With r2SCAN, we obtain for hexagonal RbZnF3 (space group P63/mmc) an electronic permittivity of 2.32, an ionic permittivity of 4.89, a refractive index of 1.52, a birefringence of 0.006, a reflectance below the gap of 0.043 and an electronic polarisability of 5.26 Å³ per formula unit. Measurements on RbZnF3 (Pm-3m) find a refractive index of 1.508 (powder, at 589 nm, grain immersion). Calculations on YPdTeO₆ (space group #163) with r²SCAN and HSE06 yield an electronic permittivity of 4.50, an ionic permittivity of 8.35, a refractive index of 2.12, a birefringence of 0.313, a reflectance below the gap of 0.129 and an electronic polarisability of 14.8 Å³ per formula unit.